compound & symmetry & system & theory & result & measured \\
\hline
Mo₄Rh₅Zn & P4/mmm, no. 123 & - & r2SCAN & incompressibility 265 GPa & - \\
Cu₃Nb₂O₈ & P-1, no. 2 & - & r2SCAN+U & shear modulus μ 55 GPa; E 143 GPa & - \\
AgF₄Rh & P2₁/c, no. 14 & - & r2SCAN & minimum rhodium–fluorine bond distance d_min 1.97 Å; minimum silver–fluorine bond distance d_min 2.30 Å & - \\
trigonal BaSi2 & P-3m1 & +1.5% biaxial strain in the (10-10) plane & SOGGA & lowest zone-center optical phonon frequency (negative if imaginary) 141.5 cm-1 & - \\
γ-NOTa & - & neutral point defect V_N, Wyckoff position 4i (0.26, 0, 0.15), N-rich limit & r2SCAN & defect formation energy 3.69 eV & - \\
CoHfNiTi & F-43m, no. 216 & - & r2SCAN & Drude plasma frequency 4.33 eV; root-mean-square Fermi velocity 3.74 ×10⁵ m/s; λ × ρ0 10.2 ×10⁻¹⁶ Ω m²; transport spin polarization Pt 22 % & - \\
Cs₂O₁₁Sb₄ & C2/m, no. 12 & 121Sb nuclear gamma resonance (NGR) spectrum & r2SCAN & average isomer shift relative to InSb 8.01 mm/s & - \\
CsAgTe & P63/mmc & - & WC & calculated bandgap 0.53 eV & - \\
BaCaMg & I4mm, no. 107 & -1% equibiaxial strain in (110) & LDA & V/N 36.9 A^3/atom & - \\
F₃Pt & R-3c, no. 167 & - & PBEsol & lowest zone-center optical phonon frequency (negative if imaginary) 101.0 cm-1 & - \\
SSeSi & C2/m, no. 12 & point defect Mn_Si & r2SCAN+rVV10 with HSE06 band edges & ZPL of the conduction-band-to-defect transition (initial charge state 0) 1.70 eV; Franck–Condon shift for electron capture at charge 0 0.47 eV; average phonon energy ⟨ħω⟩ for electron trapping at a defect of charge 0 33 meV; emission maximum assuming radiative electron capture by a center of charge 0 1.23 eV; photoluminescence linewidth at room temperature for recombination of a conduction-band electron with the defect in charge state 0 0.39 eV & - \\
Sr2PtIrO6 & C2/m & - & r2SCAN shifted to the HSE06 gap & calculated optical absorption onset relative to Eg 0.07 eV; absorption threshold for vertical transitions at α = 10 μm⁻¹ 1.33 eV; direct optical absorption coefficient α at λ = 589 nm 38 per μm; ideal solar cell efficiency for a 0.5 μm thick absorber with direct absorption only 30.9 % & - \\
(001) TaW surface & P4/nmm, no. 129 & Ta-terminated, with W beneath & r2SCAN & surface relaxation Δz of the outer Ta atoms (relative to the slab center, outward positive) -0.11 Å & - \\
Hg₃Sb₄Sr₃ & I-43d, no. 220 & temperature: 300 & Boltzmann equation in r2SCAN & directionally averaged lattice thermal conductivity κL at room temperature from the r2SCAN phonon BTE 0.46 W/(m K); r2SCAN BTE phonon thermal conductivity κph in the direction of poorest heat conduction at room temperature 0.46 W/(m K); ratio of largest to smallest principal lattice thermal conductivity at room temperature from the phonon Boltzmann equation at the r²SCAN level 1.00; average phonon linewidth-to-frequency ratio at room temperature from the Boltzmann transport equation with r2SCAN 4.23 %; relative coherence contribution to the lattice thermal conductivity at room temperature (BTE, r2SCAN) 26.39 % & - \\
TmNiC2 & Amm2 & - & r2SCAN & hyperbolic window width 0.76 eV; average interband ε₂ between 800 and 2500 nm 6.2 & - \\
α-CF₄ & - & - & HSE06+D3 & ⟨dNN⟩ 1.326 Å; cell angle beta (conventional cell) 119.3 deg & - \\
Cl₂Hg₂O₂Sr & P2₁/c, no. 14 & - & r2SCAN & vibrational free energy at 50 K 35 meV/atom; vibrational free energy at 100 K 30 meV/atom; vibrational free energy at 200 K 8 meV/atom; vibrational free energy at 298 K -24 meV/atom; vibrational free energy at 600 K -164 meV/atom; vibrational free energy at 1000 K -408 meV/atom & - \\
ilmenite NaO₃Sb & - & - & HSE06 & calculated bandgap 4.69 eV & band gap = 3.6 eV (ilmenite) \\
Fe2Ni & C2/m & - & r2SCAN & volume dependence of the magnetic moment, ∂ln m/∂ln V 0.47; bulk modulus under hydrostatic loading 187 GPa & Fe2Ni (alloy, Fm-3m): bulk modulus = 101.6 GPa (298 K, adiabatic) \\
Hf3Ni4Bi2Sb2 & I-42m & - & r2SCAN & hole eff. mass (ab plane) 0.38 m₀; effective mass of holes in the c direction 46 m₀ & - \\
FeGaMn & Pnma, no. 62 & - & r2SCAN & volume dependence of the magnetic moment, ∂ln m/∂ln V 0.65; bulk modulus under hydrostatic loading 126 GPa & - \\
CuGaSe2 & P-4m2 & temperature: 300 & Boltzmann equation in PET-MAD, on a structure that the potential relaxed and DFT didn't & MLIP-BTE ⟨κ_lat⟩ at room temperature 7.51 W/(m K); largest eigenvalue of the κl tensor at room temperature (MLIP + BTE) 7.83 W/(m K); lattice contribution to the thermal conductivity at room temperature, minimized over direction (Boltzmann equation, ML interatomic potential) 6.87 W/(m K); κph anisotropy ratio (max/min, 300 K, MLFF + BTE) 1.14; isotropic average of κl at room temperature in the absence of isotopic disorder (MLFF-based Boltzmann transport calculation) 7.60 W/(m K); MLIP-predicted mean relative line width of the phonon modes at room temperature from the Peierls-Boltzmann equation 2.25 % & - \\
IrO₆Sc₂ & P4₂/mnm, no. 136 & temperature: 300 K & r2SCAN & median free path of the heat carriers 66 nm; v_median of heat-carrying phonons 3.5 km/s; median lifetime of the phonons responsible for heat conduction 18 ps & - \\
Ba5Mg4Zn4 & I4/m & - & r2SCAN & calculated bandgap 0.00 eV & - \\